First-principles data

Within r2SCAN+rVV10, Bi3Te4 in C2/m is found to have a 400–700 nm absorption cross section per volume of a sphere in water in the small-particle limit of 10 μm²/μm³ and a 700–1350 nm absorption cross section per volume of a sphere in water in the small-particle limit of 2.4 μm²/μm³. Within r²SCAN, MgGa6Sn2 in C2/m is found to have an average Bader volume per Mg atom of 7.0 Å3, an average Bader volume per Ga atom of 20.1 Å3 and an average Bader volume per Sn atom of 28.2 Å3. Within HSE, Li2HgSiO4 in Pmn2_1 is found to have a V/N of 11 A^3/atom. Within r2SCAN+rVV10, NbP (101)/As2Se3 (010) (remark: this method failed a lab check: work of separation) is found to have an interfacial work of separation of 1.95 J/m². Within r²SCAN, Sr3LiPd3 in Cmcm (+3.6% shear strain between [010] and [100]) is found to have an average nearest-neighbor distance of 2.861 Å, a minimum distance from Sr to its nearest neighbors of 3.060 Å and a longest center-to-vertex distance in the Sr coordination polyhedron of 3.964 Å. C14H12O8S4 in P-1 (at 4.5 GPa) was studied in HSE06+D3(BJ), where its theoretical smallest direct gap equals 1.605 eV and its direction-averaged hole mass mh (harmonic mean) equals 2.540 m0. Within r2SCAN+rVV10, SrLa2InN in P4/mmm is found to have a partial DOS of Sr 4d states at EF per eV and Sr atom of 0.31, a partial DOS of La 5d states at EF per eV and La atom of 0.54, a partial DOS of La 4f states at EF per eV and La atom of 0.041, a partial DOS of In 5s states at EF per eV and In atom of 0.008, a partial DOS of In 5p states at EF per eV and In atom of 0.75 and a partial DOS of N 2p states at EF per eV and N atom of 0.027. cubic perovskite SrFeO3 was studied in LDA, where its magnetization M equals 0.7 μ_B/atom. In the lab, SrFeO3 (Pm-3m) shows a saturation moment per atom of 0.7 μB (in a saturating field, 4 K, pulsed-field magnetization along [111]). Within HSE, the (11-20) facet of ZnInF6 in R-3 (7.9 Å film) is found to have a theoretical electronic band gap of 0.0 eV. Within r2SCAN with HSE06 band edges, a vacant P site (Va(P)) in NdPS in Pnma (in the growth that favours it most) is found to have a formation energy with the Fermi level at midgap of 1.32 eV. Zr2B in R3m was studied in r²SCAN, where its partial DOS of Zr 4d states at EF per eV and Zr atom equals 0.77 and its partial DOS of B 2p states at EF per eV and B atom equals 0.057. type-V clathrate Si in P6_3/mmc was studied in r²SCAN, where its energy above hull (E_hull) equals 85 meV atom⁻¹, its crystal binding energy relative to isolated atoms equals 4.58 eV/atom and its crystallographic density Dx equals 2.00 g cm⁻³. In the lab, Si (Fd-3m) shows a cohesive energy of 4.63 eV per atom (experimental). In the lab, Si (phase not stated) shows a density of 2.33 g/cm³ (77 K). Within r2SCAN with HSE06 band edges, a vacant Ag site (Va(Ag)) in AgGeSiP3 in Cm (in the growth that favours it most) is found to have a formation energy (charge +1, Fermi level at VBM) of 1.08 eV, a formation energy (charge 0, Fermi level at VBM) of 0.45 eV and a formation energy (charge -1, Fermi level at VBM) of 0.49 eV. Within HSE, L12 Fe3Ga in Pm-3m (+1% biaxial strain in the (001) plane) is found to have a lowest optical phonon frequency at Γ (imaginary shown as negative) of 191.7 cm⁻¹. CGe12Si3 in P3m1 was studied in r²SCAN, where its crystallographic density Dx equals 4.801 g cm⁻³, its average nearest-neighbor distance equals 2.342 Å, its a equals 3.891 Å, its c-axis lattice parameter equals 25.53 Å and its ⟨d⟩ from the C site to its 4 NNs equals 2.234 Å. Cd5Hg3S8 in P3m1 (-1% biaxial strain in the (0001) plane) was studied in GGA-PBEsol, where its lowest optical phonon frequency at Γ (imaginary shown as negative) equals 15.94 cm⁻¹. Within PET-MAD-S 1.6 (machine-learned potential), Hf3NbC2Si2 in P-3m1 (P-3m1 order with 17% unlike pairs) is found to have a polycrystalline shear modulus in the Voigt-Reuss-Hill approximation of 87.38 GPa, a Young's modulus (Voigt–Reuss–Hill average) of 221.8 GPa, a highest Γ-point phonon frequency of the simulation cell of 573.2 cm⁻¹, a configurational energy (P3m1 ordering taken as zero) of 0.852 meV atom⁻¹, a VRH Poisson's ratio of 0.269 and a longitudinal sound velocity vl (polycrystalline) of 5.318 km/s. Within r²SCAN, TiV2W5 in I4/mmm is found to have a ħω_p of 6.99 eV, a r.m.s. Fermi speed of 5.63 ×10⁵ m/s, a resistivity–mean free path product (ρλ) of 6.36 ×10⁻¹⁶ Ω m², a lowest Drude plasma frequency of 6.94 eV, a highest plasma frequency ωp in any direction of 7.09 eV and a ρλ along the most favorable axis of 6.05 ×10⁻¹⁶ Ω m². Ca6PdAg2 in Immm was studied in r²SCAN, where its average net Bader charge per Ca atom equals 1.12 e, its average net Bader charge per Pd atom equals -2.58 e and its average net Bader charge per Ag atom equals -2.09 e. KBaMnCl5 in C2/c was studied in r2SCAN+U+rVV10, where its V/N equals 34 A^3/atom. Within r²SCAN, VMo2 in I4/mmm is found to have an imaginary part of the interband dielectric function at 0.5 eV of 60, an imaginary part of the interband dielectric function at 0.75 eV of 38, an imaginary part of the interband dielectric function at 1 eV of 42, an imaginary part of the interband dielectric function at 1.25 eV of 39, an imaginary part of the interband dielectric function at 1.5 eV of 32 and an imaginary part of the interband dielectric function at 2 eV of 27. Within r²SCAN, a random solid solution of Cu3AsS2.5Se1.5 in I-42m is found to have an enthalpy of formation of -0.2 eV/atom. Within r2SCAN+rVV10, BaMn2Sb2 in I4/mmm is found to have an electron effective mass in the ab plane of 0.27 m0 and an electron effective mass me* along the c direction of 0.97 m0. Ba3CaAu in Pm-3m was studied in r²SCAN, where its reflectivity at 450 nm equals 49 %, its reflectivity at 550 nm equals 66 %, its reflectivity at 633 nm equals 72 % and its reflectivity at 650 nm equals 70 %. Within r2SCAN+rVV10, Fm-3m Al(100) on P212121 BaGeO3(001) is found to have a shortest interatomic distance across the interface of 1.86 Å and an interfacial dipole energy of 2.58 eV. Na2PtI6 in R-3 (-1.5% uniaxial strain along [11-20]) was studied in HSE06+D3(BJ), where its theoretical smallest direct gap equals 2.026 eV, its energy difference ΔE with respect to the unstrained lattice equals 0.537 meV atom⁻¹ and its uniaxial stress (+ tensile, − compressive) equals -0.355 GPa. An interstitial H atom (H(i)) in Zn2Sn2AsP3 in C2 (in the growth that favours it most) was studied in r2SCAN with HSE06 band edges, where its formation energy (charge +1, Fermi level at VBM) equals 0.84 eV and its formation energy (charge -1, Fermi level at VBM) equals 2.98 eV. Ca2Rh6B in Fm-3m was studied in r²SCAN, where its Re εr at 633 nm wavelength equals -14 and its imaginary relative permittivity (2nk) at 633 nm equals 15. Within r²SCAN, Ca4Ag3Sn in Pmm2 is found to have an unscreened Drude plasma frequency ħω_p of 3.58 eV, a minimum unscreened plasma energy over polarizations of 2.57 eV, a lowest bulk plasmon energy of 10.59 eV, a localised surface plasmon Q factor (−ε1/ε2) for 633 nm light of 0.61, a solar energy absorption of an opaque layer of 37 % and a daylight transmittance of a 10 nm film of 40 %. EuO2 in C2/m was studied in r²SCAN, where its energy above hull (E_hull) equals 0.0 meV atom⁻¹, its crystal binding energy relative to isolated atoms equals 5.27 eV/atom and its crystallographic density Dx equals 7.43 g cm⁻³. YTaO4 (11-1)/BaS3 (001), fit 2 was studied in r2SCAN+rVV10, where its interfacial work of separation equals 0.459 J/m², its shortest interatomic distance across the interface equals 2.54 Å and its interfacial dipole energy equals -0.0949 eV. The (101) facet of TiRh4In3 in I4/mmm (terminated by half a layer of Rh over In, Rh and Ti) was studied in r²SCAN, where its work function φ equals 4.4 eV.